Pa2Se4Cl in Ima2 by r2SCAN+rVV10 -> net magnetic moment 0.14 μB/atom
ScSH in P-6m2 by QSGW -> theoretical band gap 2.19 eV
CuTiPSe5 in P-1, copper self-interstitial (Cu_{i}) by DD-RSH-CAM -> transition level above valence band (+1/0) 0.48 eV, transition level below conduction band (+1/0) 0.67 eV
Na2Ca3PuO6 in C2/m by r2SCAN+U -> field gradient Vzz (Na) 0.153 ×10²¹ V/m², field gradient's asymmetry (Na) 0.28, quadrupole coupling size (Na) 0.384 MHz, highest NQR line (Na) 0.194 MHz
Cs4Sr4AsPBi2 in I4mm by GGA-PBEsol -> mean electron effective mass 0.18 m_e
Sr3GaTi2O9 in P-3m1 by r²SCAN -> mean field temperature 76 K, Curie Weiss temperature 76 K, magnon bandwidth 646 meV
L12 Fe3Ga in Pm-3m, -1% biaxial strain in the (001) plane by r2SCAN+SOC -> density of states within about 0.2 eV of the Fermi level 0.392 states/eV per atom, largest spin moment on one atom 2.553 μB, largest orbital moment on one atom, in size 0.045 μB; vs experiment: unstrained Fe3Ga (Fm-3m): ordered moment 2.5 μB (for Fe)
zinc-blende BP in F-43m, interstitial lithium atom (Li_{i}), in the growth that favours it most by r2SCAN with HSE06 band edges -> formation energy with Fermi level at valence band top (charge +1) 1.02 eV, formation energy with Fermi level at valence band top (charge 0) 2.93 eV
Ca3SnTe4 in P4/mmm by r2SCAN+rVV10 -> bulk modulus 43 GPa
ErAlGe in Cmcm, holes in the valence band by r2SCAN with spin–orbit coupling (remark: The undoped crystal's own electrons and holes change the coefficient by 10 μV/K or more up to 10²¹ per cm³ at 300 K, up to 10²¹ at 600 K and up to 10²¹ at 900 K, and the second set's often at heavier doping and lower temperature too. Those values hang on the overlap, and on giving electrons and holes the same relaxation time. r2SCAN can close a real gap) -> highest power factor over relaxation time (300 K) 1.9 ×10¹⁰ W/(m K² s), highest power factor over relaxation time (600 K) 4.9 ×10¹⁰ W/(m K² s), highest power factor over relaxation time (900 K) 7.0 ×10¹⁰ W/(m K² s)
YCoC in P4_2/mmc, at 600 K by r²SCAN -> median free path (heat carriers) 23 nm, median speed (heat carriers) 2.9 km/s, median lifetime (heat carriers) 8.8 ps
ZrNiZn4 in Pmma by r²SCAN -> interband ε2 (0.5 eV) 67, interband ε2 (0.75 eV) 28, interband ε2 (1 eV) 33, interband ε2 (1.25 eV) 28, interband ε2 (1.5 eV) 29, interband ε2 (2 eV) 18